Computed values

Y2Ag2Se3S (space group Cm); r²SCAN; ion-clamped dielectric constant: 7.64; ionic contribution to the dielectric constant: 9.52; optical index n: 2.76; optical anisotropy Δn: 0.133; below-bandgap Fresnel reflectance: 0.220; αel: 31.5 Å³ per formula unit
C7H4Cl2O (space group P21), +3% (001) biaxial strain, out-of-plane dimension fixed; HSE06+D3; ⟨dNN⟩: 1.251 Å; distance from hydrogen to the closest atom in its first coordination shell: 1.082 Å; maximum first-shell bond length around hydrogen: 1.106 Å
BaSnS2 (space group Pm); r2SCAN+rVV10 shifted to the HSE06 gap; RI at 589 nm (51° from the c axis): 2.79; refractive index at 589 nm in a direction 36° from the a axis: 2.91; index of refraction for b-polarized light (589 nm): 3.68
SmCoAsO (space group P4/nmm); r²SCAN; 5d-projected electron count per Sm site in the occupied bands: 1.5; Sm 5d-band center vs. EF (occupied states): -4.52 eV; 3d-projected electron count per Co site in the occupied bands: 8.0; Co 3d-band center vs. EF (occupied states): -1.95 eV; 4s-projected electron count per As site in the occupied bands: 1.6; As 4s-band center vs. EF (occupied states): -11.89 eV
intermetallic LaPtAuSn2 (space group P4/nmm); r²SCAN; EFG tensor eigenvalue Vzz for La: 4.20 ×10²¹ V/m²; lanthanum electric field gradient (EFG) asymmetry parameter: 0.00; absolute value of the nuclear quadrupole coupling constant of lanthanum: 20.9 MHz; highest La NQR frequency: 4.48 MHz
Sc (0001) deposited on LiF (110); r2SCAN+rVV10; interfacial spacing d: 2.22 Å
Ca6Bi2AsP (space group P21/c), H interstitial, growth conditions most conducive to defect formation; r2SCAN+rVV10 with HSE06 band edges; formation energy (EF = Eg/2): 0.80 eV
intermetallic TaFePd6 (space group P4/mmm); r²SCAN; ρ × λ (worst axis): 37.7 ×10⁻¹⁶ Ω m²
intermetallic Mn2Co3Pt2Ni (space group I-4m2); PET-OMat-S (machine-learned potential); bulk modulus B: 231 GPa
Mg15Hf48GeN16 (space group Fmm2); r²SCAN; ρ: 10.88 g/cm³; energy above the convex hull of competing phases: 101 meV per atom; cohesive energy per atom: 5.91 eV per atom; N(EF): 0.54 per eV per atom
1L-SnS/1L-ZnPS3; HSE06 with r2SCAN's spin-orbit shift; calculated band gap Eg of ZnPS3: 3.430 eV; calculated band gap Eg of SnS: 2.126 eV
Ruddlesden-Popper Ba2ZrO4 (space group I4/mmm), K substituting for Ba; r2SCAN with HSE06 band edges; charge-state transition level (0/−1) referenced to the VBM: 0.84 eV; charge-state transition level (0/−1) under the CBM: 3.76 eV
Li2O (lithium oxide) (space group Fm-3m), under uniaxial strain of +1.6% in the [110] direction; PBE0; calculated electronic band gap: 7.3 eV; vs experiment: unstrained Li2O (Fm-3m): band gap = 8.0 eV
LiEu2H4 (lithium europium hydride) (space group I4/mmm); r²SCAN; EFG tensor eigenvalue Vzz for Li: 0.08 ×10²¹ V/m²; lithium electric field gradient (EFG) asymmetry parameter: 0.00; absolute value of the nuclear quadrupole coupling constant of lithium: 0.082 MHz; highest Li NQR frequency: 0.041 MHz; EFG tensor eigenvalue Vzz for Eu: -1.61 ×10²¹ V/m²; europium electric field gradient (EFG) asymmetry parameter: 0.00
intermetallic Hf3Rh6Zn2Ga (space group Immm); r²SCAN; frequency of the lowest Γ-point optical mode (negative values denote imaginary frequencies): 88.73 cm-1
Ce2SCl4 (space group C2/c); r2SCAN+U; minimum cerium–chlorine bond distance d_min: 2.84 Å; minimum cerium–sulfur bond distance d_min: 2.84 Å